DFT results

Crystal & Symmetry & Case & Functional & Result & experiment \\
\hline
AgCuSb$_{2}$Sr & #119 & - & r2SCAN+rVV10 & states at Fermi level with spin-orbit coupling 0.38 per eV per atom & - \\
GeMnNiRh & #119 & - & r2SCAN & nearest neighbours (Mn–Ni) 2.59 Å; nearest neighbours (Mn–Rh) 2.59 Å; nearest neighbours (Ni–Ge) 2.59 Å & - \\
C$_{5}$H$_{6}$OS & #14 & - & HSE06 & computed band gap 4.55 eV & - \\
gamma-GeSe & P63mc & at 300 K & r2SCAN+rVV10 & lattice thermal conductivity (a) 7.6 W/(m K); lattice thermal conductivity (b) 7.6 W/(m K); lattice thermal conductivity (c) 0.81 W/(m K) & GeSe (P63mc): thermal conductivity 2.3 W/(m K) (single crystal, doped, in the basal plane, 295 K, less the electrons' part, optothermal Raman) \\
La4GeSbSe2 & P2/m & - & r2SCAN+rVV10 & formation energy -1.80 eV/atom & - \\
Li$_{2}$O$_{2}$ & #187 & holes & r2SCAN+SOC & highest power factor over relaxation time (300 K) 15 ×10¹⁰ W/(m K² s); highest power factor over relaxation time (600 K) 39 ×10¹⁰ W/(m K² s); highest power factor over relaxation time (900 K) 62 ×10¹⁰ W/(m K² s) & - \\
Cu$_{2}$GaSc$_{3}$ & #164 & - & r2SCAN & shear modulus 44.1 GPa; Young's modulus 114 GPa; Poisson ratio 0.30; density 5.22 g/cm³; hydrostatic bulk modulus 92.9 GPa; universal anisotropy index 1.0 & - \\
CeN$_{4}$Th$_{2}$ & #55 & - & r2SCAN & energy above hull 14 meV/atom; cohesive energy 6.74 eV/atom; density 9.51 g/cm³; formation energy with spin-orbit coupling -1.745 eV/atom & - \\